DFT results

1. V3Pd in Fm-3m: DFT-r2SCAN volume 14.0 Å³ per atom [observed: V3Pd (Pm-3n): volume = 14.07 Å³/atom (diffraction)]
2. YbSiBr6 in P-1: r²SCAN+rVV10 volume 35.6 Å³ per atom
3. NiPt2Te6 in R-3: PET-OMAD-S (machine-learned potential) volume 23.5 Å³ per atom
4. Na9GdGe4S12 in C2: DFT-r2SCAN volume 22.4 Å³ per atom
5. CaMg2AgSi in I4mm: DFT-PBEsol volume 21.8 Å³ per atom
6. RbNaTl2Cl4 in P2/m: r²SCAN+rVV10 volume 30.4 Å³ per atom
7. CdTe in P42/mnm: Stillinger-Weber (force field) volume 36.8 Å³ per atom [observed: CdTe (F-43m): volume = 34.01 Å³/atom (diffraction)]
8. Cd2HgBe2S5 in R3m: TM volume 20.4 Å³ per atom
9. InAl2P2Sb in I-4m2, at a pressure of 4 GPa: DFT-r2SCAN volume 23.7 Å³ per atom
10. NbPt in P4/mmm: DFT-HSE06 volume 15.9 Å³ per atom
11. Ag6CrF12 in R-3: DFT-r2SCAN volume 14.3 Å³ per atom
12. Ru4NiAl5 in C2/m, -1.5% uniaxial strain along [010]: DFT-r2SCAN volume 12.9 Å³ per atom
13. Mg2LaPt2 in I4/mmm: DFT-PBEsol volume 20.7 Å³ per atom
14. Ga1.875Sb0.125O3 in C2/m, random alloy: DFT-r2SCAN volume 10.8 Å³ per atom
15. La3YSb3 in C2: r²SCAN+rVV10 volume 31.1 Å³ per atom
16. chalcopyrite manganese germanium diarsenide: optB86b-vdW volume 23.0 Å³ per atom